Ca2Nb2O7 (Fd-3m, Z = 8, diffraction) by measurement -> conventional cell volume 1106 Å³
MoTe2 (orthorhombic Td, Pmn21, 12 atoms per cell) by measurement -> conventional cell volume 303.3 Å³
BaVS3 (C2221, Z = 4, diffraction) by measurement -> conventional cell volume 434.6 Å³
CsPSO2 (P21/c, Z = 12, diffraction) by measurement -> conventional cell volume 1422 Å³
MnRh2Pb (Fm-3m, 16 atoms per cell, diffraction) by measurement -> conventional cell volume 253.9 Å³
H7C6N3O (C2/c, 136 atoms per cell, 293 K, diffraction) by measurement -> conventional cell volume 1242 Å³
Al4Bi2O9 (Pbam, 30 atoms per cell, 300 K, diffraction) by measurement -> conventional cell volume 357.2 Å³
RhSn (FeSi type (B20), P213, Z = 4) by measurement -> conventional cell volume 135.2 Å³
Cu3Bi6S10I (Pnma, Z = 4, 296 K, diffraction) by measurement -> conventional cell volume 1918 Å³
FeCN2 (P63/mmc, Z = 2, 293 K, diffraction) by measurement -> conventional cell volume 87 Å³
LaIr2 (Fd-3m, 24 atoms per cell, single crystal, single-crystal X-ray diffraction) by measurement -> conventional cell volume 455.4 Å³
Ho2Ge2O7 (Er2Ge2O7 type, P41212, Z = 4, X-ray powder diffraction) by measurement -> conventional cell volume 573.5 Å³
ScTlTe2 (R-3m, hexagonal axes, 12 atoms per cell, powder) by measurement -> conventional cell volume 370.4 Å³
Na6ClF(SO4)2 (sulphohalite, Fm-3m, Z = 4) by measurement -> conventional cell volume 1021 Å³
KLuMo2O8 (Pbcn, 48 atoms per cell, 100 K, diffraction) by measurement -> conventional cell volume 717.6 Å³
CoGa (CsCl type, Pm-3m, Z = 1) by measurement -> conventional cell volume 23.94 Å³